tetragonal CdTi2 (I4/mmm) | r2SCAN | magnetization M 0.00 μB/atom
tetragonal NaRbS (P4/nmm) | HSE06 | calculated band gap 3.46 eV
KCoAsO4 (R-3) | r²SCAN+U+rVV10 | heat of formation -1.67 eV/atom
ScSbSe2Te, freestanding sheet, parallel bilayer, Te-on-Se stacking | PBE+D3(BJ) | bilayer E_bind per unit area 0.267 J m⁻²
cubic Co3Ta (Pm-3m), lattice fixed to that of TaIr3 | LDA | magnetization M 0.45 μB/atom
hexagonal Ni3MgB2 (P6_222) | r2SCAN | Ni d-band mismatch vs. Cu (occupied states) 0.44 eV
tetragonal Os4BaCsP4 (P4/mmm) | PBEsol, Reuss's bound at 300 K | PBEsol Reuss bulk modulus KR at room temperature 62 GPa
KLaTe2 (R-3m) | r²SCAN+rVV10 | average volume per atom 38.5 Å3/atom; vs experiment: volume 38.36 Å³/atom (diffraction)
cubic cesium hexachloroplumbate(IV) (Fm-3m), +2.4% (001) biaxial strain | PET-MAD-S 1.6+D3(BJ) (machine-learned potential) | energy relative to the unstrained structure 1.582 meV per atom | direction-averaged in-plane stress σip (positive for tension) 0.361 GPa
gamma-CuTi (P4/nmm) | revPBE | electronic density of states near the Fermi level (within about 0.2 eV) 0.601 states/eV per atom | mean Fermi speed 3.916 10⁵ m/s
zinc-blende boron arsenide, ε_[001] = +2.4%, uniaxial | r2SCAN | average volume per atom 13.9 Å3/atom; vs experiment: unstrained BAs (F-43m): volume 13.63 Å³/atom (diffraction)
tetragonal AgLiO (I4/mmm) | r²SCAN+rVV10 | average volume per atom 13.0 Å3/atom